Calculated properties

delafossite AgCoO2 in R-3m by PBE → volume 11.2 Å³/atom
K4I3Cl in Pm-3m by PET-OMAD-S (machine-learned potential) → volume 40.3 Å³/atom
rock-salt BaTe in Fm-3m by r²SCAN+D3(BJ) → volume 43.3 Å³/atom; vs lab value: volume = 42.62 Å³/atom (diffraction)
Ba$_4$Ti$_2$O$_7$ in C2/m by r2SCAN → volume 16.7 Å³/atom
La$_4$MgO$_4$Te$_3$ in R$\bar{3}$m by r2SCAN → volume 23.2 Å³/atom
BaLaIn2 in Pmmn by PBE → volume 37.2 Å³/atom
Hf3TiC4 in Pm-3m by PBEsol → volume 11.7 Å³/atom
BeZnSi$_2$As$_4$ in I$\bar{4}$2m by r2SCAN → volume 20.1 Å³/atom